Computed values

Within r²SCAN+rVV10, Ti3NbAs5 (space group C2/m) is found to have an enthalpy of formation of -0.87 eV/atom.
Within optB86b-vdW, CeTe$_3$ (space group Cmcm) is found to have a mean atomic volume of 30.8 Å³ per atom. Experimentally, CeTe3 (Ama2) has a volume of 31.13 Å³/atom (diffraction).
Within r²SCAN+U, MoO$_6$V$_3$ (space group R3) is found to have a pressure derivative of the band gap of -14.2 meV/GPa, a computed derivative of the band gap with respect to ln V of 3.07 eV, a computed dE_g^dir/d ln V of 3.05 eV, a slope of ln(magnetic moment) vs. ln(volume) of 0.39 and a bulk modulus (K) of 216 GPa.
CsRbNiH4 (space group I-4m2) was studied in HSE06, where its mean atomic volume equals 22.0 Å³ per atom.
Within r2SCAN, AlAs$_3$In$_2$ (space group I$\bar{4}$m2) (remark: signs depend on the cell's orientation) is found to have a d31 coefficient for second-harmonic generation of 82.8 pm/V.
Ga$_5$MoSc$_2$ (space group I4mm) was studied in r2SCAN, where its 4p-projected electron count per Ga site in the occupied bands equals 2.2 and its occupied Ga 4p band center relative to the Fermi level equals -3.73 eV.
KFeAuI5 (space group C2/c) was studied in r²SCAN+SOC, where its m$_L$(Fe) with the spin axis along [0.82 0 1] equals 0.119 μ_B.
CoPd2Al8 (space group C2/m) was studied in r2SCAN, where its spectral position of the reflectivity minimum equals 520 nm and its reflectance at the dip equals 51 %.
SrAgBeF5 (space group Cmcm) was studied in HSE06, where its computed direct gap E$_g$^dir equals 4.29 eV and its computed band gap in the presence of spin-orbit coupling equals 4.25 eV.
Within r2SCAN, FrK(ClO4)2 (space group R-3m) is found to have a 3p-projected electron count per K site in the occupied bands of 6.0, an occupied K 3p band centre relative to the VBM of -10.51 eV, a 3p-projected electron count per Cl site in the occupied bands of 1.4, an occupied Cl 3p band centre relative to the VBM of -6.96 eV, a 2p-projected electron count per O site in the occupied bands of 4.7 and an occupied O 2p band centre relative to the VBM of -2.47 eV.
Within PET-OMat-S (machine-learned potential), CrFe5Pd2 (space group I4/mmm) is found to have an enthalpy of formation of 0.06 eV/atom.
Within r²SCAN+rVV10, the body-centered cubic F$_6$S (411) surface (remark: perhaps lowered by a distortion) is found to have a surface energy σ of 0.05 J/m².
A N interstitial defect in amorphous Te$_{0.3333}$O$_{0.6667}$ (mean of the individual site values) was studied in r2SCAN (remark: the same calculation in HSE06 failed its lab check; a learned potential made the glass), where its (+/0) level relative to the valence band maximum equals 1.31 eV, its (0/-) level relative to the valence band maximum equals 1.37 eV, its (-/2-) level relative to the valence band maximum equals 2.05 eV, its (2-/3-) level relative to the valence band maximum equals 0.73 eV, its (+/-) level relative to the valence band maximum equals 1.34 eV and its (-/3-) level relative to the valence band maximum equals 1.39 eV.
Ga$_5$Gd$_3$O$_{12}$ (space group Ia$\bar{3}$d) was studied in HSE06+D3, where its computed band gap E$_g$ equals 5.32 eV. As measured, it has a band gap of 5.7 eV (garnet, 298 K).
Within r2SCAN, B$_3$BiF$_{12}$ (space group P6$_3$/m) is found to have an electric field gradient V$_{zz}$ at Bi of -5.34 ×10²¹ V/m², a quadrupole asymmetry parameter for bismuth of 0.00, a magnitude of the Bi quadrupole coupling constant of 54.5 MHz, a highest nuclear quadrupole resonance frequency of bismuth of 9.08 MHz, an electric field gradient V$_{zz}$ at B of -1.15 ×10²¹ V/m² and a quadrupole asymmetry parameter for boron of 0.02.
Within r²SCAN+rVV10, Bi$_3$Se$_3$Te (space group P2$_1$/m) is found to have a density of states at the Fermi level of 0.36 per eV per atom.
Within r2SCAN, F$_{14}$Mg$_3$Sr$_4$ (space group P$\bar{6}$2m) is found to have a second-order elastic constant C$_{11}$ of 122 GPa, a second-order elastic constant C$_{12}$ of 51.5 GPa, a second-order elastic constant C$_{13}$ of 60.5 GPa, a second-order elastic constant C$_{33}$ of 128 GPa and a second-order elastic constant C$_{44}$ of 42.6 GPa.
F$_3$In (space group R$\bar{3}$c) was studied in AFQMC on cohesion (with the RPA's size correction), where its atomisation energy per atom calculated with AFQMC equals 4.033 eV/atom and its proportion of the cohesion energy arising from correlation effects equals 30 %. Experimentally, F3In (R-3c) has a cohesive energy of 4.31 eV per atom (heats of formation).
Within r²SCAN+rVV10, AgP$_3$Se$_6$ (space group C2) is found to have a 4d-projected electron count per Ag site in the occupied bands of 9.9, an occupied Ag 4d band centre relative to the VBM of -3.49 eV, a 3p-projected electron count per P site in the occupied bands of 3.0, a 4p-projected electron count per Se site in the occupied bands of 4.3 and an occupied Se 4p band centre relative to the VBM of -3.24 eV.
Within PBEsol, BaGaGe$_2$Pt (space group I4mm) is found to have a mean atomic volume of 21.2 Å³ per atom.
C15 Co$_2$Nb was studied in HSE06, where its ν (Hill average) equals 0.295, its polycrystalline longitudinal elastic wave velocity v$_l$ equals 6.602 km/s, its v$_t$ (polycrystal) equals 3.558 km/s and its elastic-constant Debye temperature T$_D$ equals 512.8 K. Measurements on it find a Debye temperature of 495 K (MgCu2 type, calorimetric, extrapolated to 0 K).
BeGe$_2$P$_2$ (space group P1) was studied in r²SCAN+rVV10, where its magnetization M equals 0.00 μ_B/atom.
Within r²SCAN shifted to the HSE06 gap, H$_6$K$_2$LiMn (space group P$\bar{3}$m1) is found to have a zero-frequency electronic refractive index of 1.65, an electronic part of the relative permittivity (ε$_{el}$) of 2.73, a n at 589 nm of 1.68, a static electronic birefringence of 0.041, a Δn at 589 nm of 0.043 and an Abbe no. of 25.
Within r2SCAN, the (001) surface of La6Co13Sn (space group I4/mcm) (ending in half a plane of Sn over 2 La) is found to have a directionally averaged tensile surface stress of -0.1 N/m.